Simulation summary

* Na3NbO4 (sodium orthoniobate) (P2/c, No. 13), NSP calculation: r²SCAN mass density 3.90 g/cc, cohesive energy (E_coh) 5.06 eV per atom [measured: Na3NbO4 (monoclinic, C2/m): density 3.84 g/cm³]
* AgMo3 (P4/mmm, No. 123): GGA-PBE (remark: without LO-TO splitting) highest Γ-point phonon frequency 249 cm^-1
* Mg3O(BO3)Br (R3m, No. 160): GGA-PBE mass density 2.30 g/cc, energy above the convex hull of competing phases 191 meV/atom, cohesive energy (E_coh) 5.01 eV per atom
* WMo3 (P2/m): GGA-PBEsol E_f 0.00 eV per atom
* L10 PdPt (P4/mmm): PET-OMAD-S (machine-learned potential) Hill-averaged shear modulus GH 55.88 GPa, modulus of elasticity (Hill average) 155.5 GPa, highest Γ-point phonon frequency of the simulation cell 223.5 cm^-1, enthalpy of mixing ΔH_mix with respect to pure Fm-3m palladium and Fm-3m platinum -41.78 meV/atom, ν (Hill average) 0.391, longitudinal sound speed in the polycrystalline material 4.284 km/s
* InGaAl2N4 (I-4, No. 82), (100) face, 11.4-Å-thick slab: r²SCAN+D3(BJ)-ATM surface EA 4.42 eV
* RbLaEuF6 (P3, No. 143): r²SCAN mass density 5.74 g/cc, energy above the convex hull of competing phases 3 meV/atom, cohesive energy (E_coh) 5.38 eV per atom
* In2GaN3 (P-3m1, No. 164), (0001) in-plane biaxial strain of +3%: GGA-PBEsol unit cell dimension a 3.280 Å, unit-cell edge length c 7.713 Å, mass density 7.889 g/cc, mean nearest-neighbor separation 2.268 Å, distance from gallium to the closest atom in its first coordination shell 2.216 Å, longest Ga bond length in the first coordination shell 2.216 Å
* Na2RuIrO6 (R-3, No. 148): r²SCAN+rVV10 maximum on-site magnetic moment 1.39 μB, saturation magnetic polarisation Js 0.00 T
* Li4Sr3V2N6 (C2/m, No. 12): r²SCAN+rVV10 mass density 4.05 g/cc, energy above the convex hull of competing phases 91 meV/atom, cohesive energy (E_coh) 4.44 eV per atom
* wurtzite BeS (P63mc): HSE06 atomic volume 14.3 Å3/atom
* CaCu4P2 (P4_2/mnm, No. 136): r²SCAN E_f -0.51 eV per atom
* LiV3Au2H4 (P4/mmm, No. 123), NSP calculation: r²SCAN atomic volume 9.7 Å3/atom
* NaCl-type yttrium monoselenide, (001) in-plane biaxial strain of -1%: PET-MAD-S 1.6 (machine-learned potential) atomic volume 23.5 Å3/atom [measured: unstrained YSe (Fm-3m): volume 23.76 Å³/atom (diffraction)]
* Ge2SeS (Pmc2_1, No. 26), 2D form, number of layers: 2: rev-vdW-DF2 cleavage energy 0.49 J m⁻²
* AlMo (Cmmm): r²SCAN electronic density of states near the Fermi level (within about 0.2 eV) 0.521 states/eV per atom, average electron speed at the Fermi level 6.632 10⁵ m/s, direction-averaged Drude plasma frequency 7.104 eV, direction-averaged ρλ 7.593 10⁻¹⁶ Ω m²
* PdTl (Pm-3m): r²SCAN+rVV10 mass density 13.82 g/cc, energy above the convex hull of competing phases 65 meV/atom, cohesive energy (E_coh) 3.57 eV per atom, electronic density of states at the Fermi level N(EF) 0.29 per eV per atom
* layered lithium niobite, at p = 4 GPa: r²SCAN me* 1.54 m_0
* ScCuCdP2 (P3m1): r²SCAN computed energy gap 0.00 eV
* U2OsC2 (I4/mmm, No. 139): GGA-PBEsol constant-volume pressure rise per kelvin at 300 K from DFT-PBEsol 3.65 MPa/K
* CoO (cobalt(II) oxide) (P6_3/mmc, No. 194): r²SCAN+U E_f -1.18 eV per atom [measured: CoO (Fm-3m): formation enthalpy -237.7 kJ/mol, or -1.232 eV/atom (298 K, Kubaschewski thermochemical tables)]
* HgWO4 (C2/c): HSE06 computed energy gap 3.66 eV
* KAs4O6Cl (P6/mmm): LDA atomic volume 16.7 Å3/atom [measured: volume 17.68 Å³/atom (diffraction)]
* rhombohedral lanthanum ferrite: WC highest spin magnetic moment among all atomic sites 3.524 μB [measured: LaFeO3 (Pnma): ordered moment 4.6 μB (for Fe)]